rhombohedral RbNa2Au3As2 (R-3m, rhombohedral)
functional: r²SCAN+rVV10
B/G: 2.15
longitudinal sound velocity: 2.79 km/s
v_t: 1.49 km/s
average acoustic velocity: 1.67 km/s
T_D: 172 K
minimum phonon thermal conductivity: 0.39 W/m·K

cubic MnCoCuGa (F-43m, cubic)
functional: r²SCAN
reflectance dip wavelength: 440 nm
reflectance at the local minimum of the reflection spectrum: 30 %

AlB2-type ScB2 (P6/mmm), +1.6% biaxial strain in the (0001) plane
functional: HSE
lowest q = 0 optical phonon frequency ν_opt (minus sign if imaginary): 408.7 cm-1

Ga7AlP3As5 (Cm), Te substituting for As (site 4 of 5), 1 in 10
functional: r²SCAN
remark: doubtful
substitution energy: 1.4 eV

orthorhombic Hg4SSe2Te (Pmm2, orthorhombic)
functional: GGA-PBEsol
Voigt–Reuss–Hill shear modulus: 14.44 GPa
modulus of elasticity (Hill average): 39.51 GPa
polycrystalline Poisson's ratio ν (Hill average): 0.368
polycrystalline P-wave velocity: 2.951 km/s
aggregate shear-wave velocity V_S: 1.347 km/s
Debye temperature from elastic wave velocities: 146.8 K

rhombohedral V2Mo2O11 (R-3m, rhombohedral)
functional: r²SCAN+rVV10
electron effective mass: 0.95 m_e

Cu2CdGeTe1.5Se2.5 (I-42m, tetragonal), disordered solid solution
functional: HSE
energy gap to the conduction band edge at the zone-boundary point k = (0.5, 0.5, 0): 1.02 eV

BaTiO3/BaHfxGe1−xO3 (x = 0.25) heterojunction grown on SrTiO3(001)
functional: a dielectric-dependent hybrid+SOC
computed band gap of the first layer: 3.203 eV
computed band gap of the second layer: 3.822 eV

monoclinic Ac2GaSi (P2_1/m, monoclinic)
functional: r²SCAN
minimum Ga–Si interatomic distance: 2.61 Å
minimum Ac–Si interatomic distance: 3.30 Å

monoclinic Li3Ca2IrO6 (C2/m, monoclinic)
functional: r²SCAN
cell volume per atom: 11 Å3/atom

monoclinic BiAuO2 (P2_1/m, monoclinic)
functional: r²SCAN
density ρ: 10.37 g/cc
decomposition energy (negative if stable): 49 meV/atom
atomization energy per atom: 3.66 eV atom⁻¹

hexagonal MnFeGa (P6_3/mmc, hexagonal)
functional: r²SCAN
elastic stiffness C11: 278 GPa
elastic stiffness C12: 115 GPa
elastic stiffness C13: 58.9 GPa
elastic stiffness C33: 303 GPa
elastic stiffness C44: 61.6 GPa

orthorhombic La3SbSe2 (Immm, orthorhombic)
functional: r²SCAN
bulk modulus: 65 GPa

trigonal BaSb2O6 (P-31m, trigonal), interstitial Ba, at the defect's most favorable μ limit
functional: r²SCAN with HSE06 band edges
remark: further charges may be stable
defect formation energy at the valence band maximum (q = +2): -4.07 eV

rhombohedral Ru3Sn4 (R-3m, rhombohedral)
functional: r²SCAN
cell volume per atom: 18 Å3/atom

InGaSb2 (100) (P-4m2) [zincblende (110)]/BiOF (001) (P4/nmm) heterojunction
functional: r²SCAN+rVV10 with HSE06 band edges
valence band offset (film relative to the substrate): 3.51 eV
conduction band offset (film relative to the substrate): -0.578 eV

rhombohedral CrTi2NbN4 (R3m, rhombohedral), neutral interstitial N, supercell of 32 atoms
functional: GGA-PBEsol
DOS near E_F (about ±0.4 eV): 0.452 states/eV per atom
spin polarization near E_F: 5.45 %
largest on-site spin moment: 1.887 μB

BaPd (010) (Cmcm) deposited on BAs (110) (F-43m)
functional: r²SCAN+rVV10
remark: this method failed a lab check: work of separation
interface separation energy: 1.11 J m⁻²

hexagonal TiZnAl (P-6m2, hexagonal)
functional: GGA-PBEsol
elastic tensor component C13: 60.37 GPa
elastic tensor component C33: 213.6 GPa
elastic tensor component C44: 98.33 GPa
ħω_p (directional average): 3.275 eV
in-plane Drude plasma frequency: 2.051 eV
Drude plasma frequency for light polarized along c: 4.875 eV

Cu4P3Se4 (P-1)
functional: r²SCAN
ε_s: 12

tetragonal SiS2 (I-42d, tetragonal)
functional: r²SCAN
cell volume per atom: 22 Å3/atom
observed: volume 21.34 Å³/atom (diffraction)

hexagonal YHS (P-6m2, hexagonal)
functional: r²SCAN
electric field gradient (EFG) V_zz at sulfur nuclei: 1.71 ×10²¹ V/m²
(V_xx − V_yy)/V_zz at the S site: 0.00
S quadrupolar coupling magnitude: 2.87 MHz
maximum sulfur nuclear quadrupole resonance (NQR) frequency: 1.44 MHz

monoclinic SiCl4 (P2_1/c, monoclinic)
functional: r²SCAN+rVV10
G-modulus: 5.1 GPa
elastic modulus: 12.6 GPa
Poisson ratio: 0.23
density ρ: 2.06 g/cc
bulk modulus of elasticity: 7.8 GPa
universal anisotropy index A^U: 0.21
observed: SiCl4 (phase not stated): density 1.9 g/cm³ (176 K)

monoclinic InGaZnO4 (P2/m, monoclinic), Sn–F complex (Sn_In–F_i), compositionally ordered alloy
functional: PBE0
remark: Sn_In–F_i(+1) is lower with its parts further apart; the host may rearrange around Sn_In–F_i(+1); Sn_In–F_i can rearrange into a lower defect; F_i can rearrange into a lower defect
binding energy of the complex (Sn_In^{1+} + F_i^{0} ⇌ (Sn_In–F_i)^{1+}, positive means attraction): -0.22 eV